Computed values

Formula & Symmetry & Case & Functional & Remark & Result & experiment \\
\hline
ordered Ba$_{0.5}$Sr$_{0.5}$Au$_{2}$ & Immm & (100) surface, 4.7 Å slab & PET-OMat-S (machine-learned potential) & - & specific surface energy 0.54 J/m² & - \\
LaTaNbIr$_{2}$ & I$\bar{4}$m2 & - & r2SCAN & - & CIELAB lightness L* 77; redness (a*) -1; color parameter b* 3; C* (CIELAB color) 3 & - \\
Ba$_{3}$MnPaS$_{6}$ & R$\bar{3}$c & - & r2SCAN+rVV10 & - & volume per atom 26.2 Å3/atom & - \\
C15 TaCo$_{2}$ & Fd$\bar{3}$m & - & r2SCAN & - & volume per atom 12.8 Å3/atom & volume 12.59 Å³/atom (diffraction) \\
Fe$_{2}$Sn & Pnma & - & r2SCAN & - & heat of formation 0.20 eV atom⁻¹ & - \\
Ag$_{5}$Zn$_{2}$Ga$_{4}$ & C2/m & - & r2SCAN & - & Ag 4d orbital occupancy per atom 9.8; normalized first moment of the occupied Ag 4d projected density of states about E$_{F}$ -5.32 eV; Zn 3d orbital occupancy per atom 10; normalized first moment of the occupied Zn 3d projected density of states about E$_{F}$ -7.93 eV; Ga 4s orbital occupancy per atom 1.4; normalized first moment of the occupied Ga 4s projected density of states about E$_{F}$ -6.43 eV & - \\
Cd$_{2}$SiO$_{4}$ & Pbam & - & optPBE-vdW & - & calculated energy band gap 0.94 eV & - \\
YScSe$_{2}$ & R3m & - & r2SCAN & - & interband part of Im ε(ω) at a photon energy of 0.5 eV 52; interband part of Im ε(ω) at a photon energy of 0.75 eV 53; interband part of Im ε(ω) at a photon energy of 1 eV 33; interband part of Im ε(ω) at a photon energy of 1.25 eV 31; interband part of Im ε(ω) at a photon energy of 1.5 eV 21; interband part of Im ε(ω) at a photon energy of 2 eV 6.1 & - \\
Sc$_{4}$B$_{3}$Bi & P$\bar{6}$m2 & - & r2SCAN & the magnetic order is undecided & net magnetization 0.01 Bohr magnetons per atom & - \\
Y$_{5}$RhPd$_{4}$ & P4/mmm & - & r2SCAN & - & Bader partial charge averaged over Y sites 1.64 e; Bader partial charge averaged over Rh sites -1.75 e; Bader partial charge averaged over Pd sites -1.62 e & - \\
Ba$_{2}$SrBN$_{3}$ & P4/mmm & electron transport & r2SCAN + SOC & The undoped crystal's own electrons and holes change the coefficient by 10 μV/K or more up to 10¹⁸ per cm³ at 900 K, and the second set's often at heavier doping and lower temperature too. Those values hang on the gap, and on giving electrons and holes the same relaxation time. r2SCAN usually makes a gap too narrow & Seebeck coefficient at 900 K and a carrier concentration of 1e+18 cm⁻³ -554 uV/K; Seebeck coefficient at 900 K and a carrier concentration of 1e+19 cm⁻³ -372 uV/K; Seebeck coefficient at 900 K and a carrier concentration of 1e+20 cm⁻³ -194 uV/K; Seebeck coefficient at 900 K and a carrier concentration of 1e+21 cm⁻³ -114 uV/K & - \\
FePt$_{2}$Zn & P4/mmm & (001) in-plane biaxial strain of -1.2% & SOGGA & - & volume per atom 13.4 Å3/atom & - \\
CuScCl4 & C2/c & - & HSE06 & - & calculated lowest direct bandgap 3.36 eV; calculated SOC-corrected band gap 3.20 eV & - \\
NaInSTe & Cc & - & HSE06 & - & lowest zone-center optical phonon frequency (negative if imaginary) 44.20 cm⁻¹ & - \\
CsRbPaO$_{4}$ & I4mm & - & r2SCAN & - & d$_{NN}$(Pa–O) 2.01 angstrom; d$_{NN}$(Cs–O) 2.95 angstrom; d$_{NN}$(Rb–O) 3.07 angstrom & - \\
α-TeO$_{2}$ & P4$_{1}$2$_{1}$2 & O vacancy defect & r2SCAN with HSE06 band edges & further charges may be stable & zero-phonon transition energy for electron capture by the q = +2 defect 2.20 eV; relaxation energy for electron capture in charge state +2 1.46 eV; average phonon energy for electron capture in charge state +2 29 meV; HR factor S, lower limit (e⁻ capture, charge state +2) 51.2; classical activation energy for non-radiative electron capture by a centre of charge +2 0.09 eV; PL peak position for radiative electron capture by the +2 charge state 0.73 eV & - \\
Th2Ni4ZnSi3 & P-4m2 & - & r2SCAN & - & ρλ figure of merit along the worst transport axis 28.3 ×10⁻¹⁶ Ω m² & - \\
CuVS$_{2}$ & R3m & - & r2SCAN shifted to the HSE06 gap & - & calculated E$_{onset}$ − E$_{g}$ 0.07 eV; photon energy hν at the 10 per micron onset of direct absorption 1.50 eV; direct optical absorption coefficient α at λ = 589 nm 32 per μm; ideal solar cell efficiency η (thickness L = 0.5 μm, direct absorption) 31.1 % & - \\
Ba$_{3}$Pd$_{4}$Sn$_{2}$ & C2/m & - & r2SCAN & - & density of states at the Fermi energy including spin-orbit interaction 0.57 per eV per atom & - \\
PbCd$_{2}$Br$_{6}$ & C2/m & - & r2SCAN+rVV10 & - & energy above the hull (EAH) 26 meV per atom; cohesive energy of the solid 2.65 eV atom⁻¹; crystal density 5.42 g/cm3; E$_{form}$ (SOC) -0.991 eV atom⁻¹ & - \\
Ir5CuAl4 & P4/mmm & - & SevenNet-0 (machine-learned potential) & - & volume per atom 13.7 Å3/atom & - \\
TiPd$_{2}$Au$_{3}$ & P2$_{1}$/m & - & r2SCAN & - & interband part of Im ε(ω) at a photon energy of 0.5 eV 63; interband part of Im ε(ω) at a photon energy of 0.75 eV 52; interband part of Im ε(ω) at a photon energy of 1 eV 40; interband part of Im ε(ω) at a photon energy of 1.25 eV 31; interband part of Im ε(ω) at a photon energy of 1.5 eV 28; interband part of Im ε(ω) at a photon energy of 2 eV 36 & - \\
FeCo$_{2}$SnN & P4/mmm & - & r2SCAN & - & principal component of the electric field gradient at the iron site -3.11 ×10²¹ V/m²; EFG asymmetry (Fe) 0.00; principal component of the electric field gradient at the cobalt site -6.34 ×10²¹ V/m²; EFG asymmetry (Co) 0.48; unsigned quadrupole coupling constant (QCC) of Co 64.4 MHz; max. NQR freq. (Co) 13.5 MHz & - \\
CuMgRhF6 & P42nm & - & r2SCAN & - & vib. free energy (50 K) 50 meV per atom; vib. free energy (100 K) 48 meV per atom; vib. free energy (200 K) 36 meV per atom; vib. free energy (298 K) 16 meV per atom; vib. free energy (600 K) -87 meV per atom; vib. free energy (1000 K) -280 meV per atom & - \\
CdSiP$_{2}$ & I$\bar{4}$2d & - & r2SCAN & - & orientationally averaged clamped-ion permittivity 9.61 & - \\
RbTlMgF$_{6}$ & Imma & - & HSE06 & - & calculated lowest direct bandgap 5.18 eV; calculated SOC-corrected band gap 5.03 eV; calculated lowest direct bandgap including spin-orbit interaction 5.17 eV & - \\
ScAg/4H-SiC (000$\bar{1}$) Schottky contact & - & - & r2SCAN & - & interfacial energy γ 0.92 J/m² & - \\
MgGeO$_{3}$ & Pbca & Mg vacancy defect, crystallographic site 8c, frac. coords. [0.16, 0.12, 0.51] & r2SCAN with HSE06 band edges & further charges may be stable & 300 K emission peak width (FWHM) for capture of a CBM electron by the -1 charge state 0.73 eV & - \\
Cu4Mg2HfTiO8 & C2 & - & r2SCAN with independent particles and HSE06's gap, at 589 nm & - & birefringence Δn at 589 nm for a photon energy below the direct gap 0.159; n at 589 nm (for ħω < direct E$_{g}$) 2.38 & - \\
Sc$_{5}$Co$_{4}$Cu & P4/mmm & - & r2SCAN & - & elastic stiffness C11 182 GPa; elastic stiffness C12 51.9 GPa; elastic stiffness C13 62.0 GPa; elastic stiffness C33 170 GPa; elastic stiffness C44 56.3 GPa; elastic stiffness C66 57.5 GPa & - \\
BaTe$_{2}$O$_{6}$ & Cmcm & N incorporated on the O sublattice, crystallographic site 4c, frac. coords. [0, 0.95, 0.25] & r2SCAN with HSE06 band edges & - & zero-phonon transition energy for electron capture by the q = 0 defect 2.27 eV; relaxation energy for electron capture in charge state 0 1.02 eV; average phonon energy for electron capture in charge state 0 59 meV; HR factor S, lower limit (e⁻ capture, charge state 0) 17.3; classical activation energy for non-radiative electron capture by a centre of charge 0 0.39 eV; PL peak position for radiative electron capture by the 0 charge state 1.25 eV & - \\
Rh2ErSi2 & I4/mmm & - & r2SCAN & - & ħΩ_p 4.4 eV; Fermi velocity v$_{F}$ (rms) 0.52 ×10⁶ m/s; Allen–Dynes logarithmically averaged phonon energy 22 meV; λ-weighted rms phonon frequency √⟨ω²⟩ 30 meV; Eliashberg function moment 2∫ω α²F(ω) dω 310 meV²; energy below which phonons contribute 50% of the EPC constant λ 20 meV & - \\